First-principles data

According to DFT-r2SCAN, Dy2Al3Ge4 [Cmce] has a stiffness coefficient c44 of 62.5 GPa, a stiffness coefficient c55 of 43.6 GPa and a stiffness coefficient c66 of 49.0 GPa.
According to DFT-HSE06, the (11-1) face of Sn2Be2As3P [C2, No. 5] (P-terminated, with BeSn beneath, from the bulk band edges) has a conduction band minimum below the vacuum level of 4.04 eV.
According to sX-LDA, Te [R-3, No. 148] has a calculated Eg (direct) of 1.216 eV. In experiments on Te (P3121), the band gap is 0.33 eV (298 K).
According to DFT-r2SCAN, Ag9Al2Sn [P4/mmm] has a calculated band-gap energy of 0.00 eV.
According to DFT-HSE06, RhNaGeO4 [Pmmn, No. 59] has a calculated Eg^dir of 3.60 eV.
At the DFT-r2SCAN level, Pd9Zn2In [P4/mmm] shows a volume per atom of 15.0 A^3/atom.
According to r2SCAN+rVV10, VMnS4 [P2/m, No. 10] has an average volume of manganese atoms by Bader partitioning of 8.9 Å³, an average volume of vanadium atoms by Bader partitioning of 8.8 Å³ and an average volume of sulfur atoms by Bader partitioning of 22.5 Å³.
At the r2SCAN+rVV10 level, TlSbP2S6 [P2_1, No. 4] shows a convex hull distance ΔE_hull of 0.0 meV atom⁻¹, an E_coh of 3.46 eV/atom, a crystal density of 3.98 g/cm^3 and a spin-orbit-corrected formation energy per atom of -0.368 eV/atom.
According to HSE06+D3(BJ), C8H4N2S2 [P21/c] has a calculated Eg (direct) of 3.786 eV and a hole effective mass (harmonic mean over directions) of 2.330 m₀.
At the DFT-r2SCAN level, InAg2LiCl6 [R3, No. 146] shows a convex hull distance ΔE_hull of 13 meV atom⁻¹, an E_coh of 2.97 eV/atom and a crystal density of 4.02 g/cm^3.
At the DFT-r2SCAN level, Np2HgRb3O9 [P-3m1, No. 164] shows a formation energy of -2.31 eV/atom.
At the DFT-r2SCAN level, Ga8Fe4Y [I4/mmm, No. 139] (remark: metallic, and in good metals electrons carry most of the heat) shows a K/μ of 1.84, a longitudinal wave speed cL of 4.96 km s⁻¹, a shear sound velocity of 2.78 km s⁻¹, an average sound velocity of 3.10 km s⁻¹, a Debye temp. of 375 K and an amorphous limit of the lattice thermal conductivity of 0.97 W m⁻¹ K⁻¹.
At the DFT-HSE06 level, Y2LaTl3Se6 [C2/m, No. 12] shows a calculated Eg^dir of 2.26 eV, a calculated Eg (with SOC) of 1.82 eV and a calculated min. direct gap (incl. SOC) of 2.09 eV.
At the SevenNet-0 (machine-learned potential) level, Cd4Ba4SiGe3 [I4mm, No. 107] shows a frequency of the lowest Γ-point optical mode (negative values denote imaginary frequencies) of 29.45 cm^-1.
According to DFT-r2SCAN, Nb4CoSi [P4/mcc] has a calculated band-gap energy of 0.00 eV. In experiments on it, the band gap is 0 eV (a metal, no gap).
According to rVV10, GeBi4STe6 [P-3m1] has a calculated width of the largest electronic gap close to EF of 0.359 eV and a calculated ε(lowest unoccupied) − ε(highest occupied) of 0.359 eV.
At the DFT-r2SCAN level, Sn5F12 [P21/c] shows a K/μ of 1.12, a longitudinal wave speed cL of 2.33 km s⁻¹, a shear sound velocity of 1.49 km s⁻¹, an average sound velocity of 1.63 km s⁻¹, a Debye temp. of 190 K and an amorphous limit of the lattice thermal conductivity of 0.45 W m⁻¹ K⁻¹.
At the DFT-r2SCAN level, SnGaV6 [Pm-3, No. 200] shows an EFG Vzz (V) of -1.58 ×10²¹ V/m², a ηQ(V) of 0.66, a magnitude of CQ(V) of 1.99 MHz, a highest NQR transition frequency for V of 0.406 MHz, an EFG Vzz (Ga) of 1.17 ×10²¹ V/m² and a ηQ(Ga) of 0.00.
According to EAM (force field), CoW2Ta2 [I4/mmm, No. 139] (remark: not the ground state) has a frequency of the lowest Γ-point optical mode (negative values denote imaginary frequencies) of 92.69 cm^-1.
At the r2SCAN+rVV10 level, In2Se3-oct on GeSe (remark: unreliable, as it has next to no gap) shows a binding energy Eb of 17.96 meV Å⁻², a d_interlayer of 3.302 angstrom and an interface dipole potential step of 0.639 eV.
At the DFT-r2SCAN level, MnHf2Mg2 [I4/mmm, No. 139] shows a formation energy of 0.04 eV/atom.
At the DFT-r2SCAN level, Pr4N2Se3 [C2/c, No. 15] shows a stiffness coefficient c46 of 9.4 GPa.
At the DFT-r2SCAN level, Ga4ZnBa2Ge3 [P-4m2, No. 115] shows a lightness in the CIE L*a*b* color space of 81, a redness (a*) of 2, a b* value of 0.00 and a chroma (C*ab) of 2.
At the DFT-r2SCAN level, Pt2IrCo [R3m, No. 160] shows a (ρλ)_max (worst transport axis) of 23.2 ×10⁻¹⁶ Ω m².